First-principles data

Task: estimate the SCAN result for molybdenum borocarbide (Mo<sub>2</sub>BC) (Cmcm, #63).
Answer: elastic stiffness coefficient c<sub>33</sub> 599 GPa, elastic stiffness coefficient c<sub>44</sub> 172 GPa and elastic stiffness coefficient c<sub>66</sub> 182 GPa

Q: What does revPBE+D3 give for γ′-Ni3Al (Pm-3m)?
A: The elastic stiffness coefficient c<sub>33</sub> is 279 GPa, the elastic stiffness coefficient c<sub>44</sub> is 160 GPa and the elastic stiffness coefficient c<sub>66</sub> is 160 GPa.
In the lab, it shows a C44 of 125.8 GPa (cubic, single crystal).

Task: estimate the AM05 result for wurtzite cadmium sulfide (P6<sub>3</sub>mc, #186).
Answer: elastic stiffness coefficient c<sub>33</sub> 92.9 GPa, elastic stiffness coefficient c<sub>44</sub> 16.1 GPa and elastic stiffness coefficient c<sub>66</sub> 18.1 GPa
When CdS (P63mc) is measured, the C33 is 93.9 GPa (hexagonal (6mm), single crystal), the C44 is 15 GPa (greenockite, 298 K) and the C66 is 16.3 GPa.

Q: What does DFT-PBEsol give for Ti<sub>4</sub>V<sub>2</sub>C<sub>3</sub>N<sub>3</sub> (P3m1, #156)?
A: The elastic stiffness coefficient c<sub>33</sub> is 545.1 GPa, the elastic stiffness coefficient c<sub>44</sub> is 227.8 GPa and the Poisson's ratio from the Hill-averaged bulk and shear moduli is 0.219.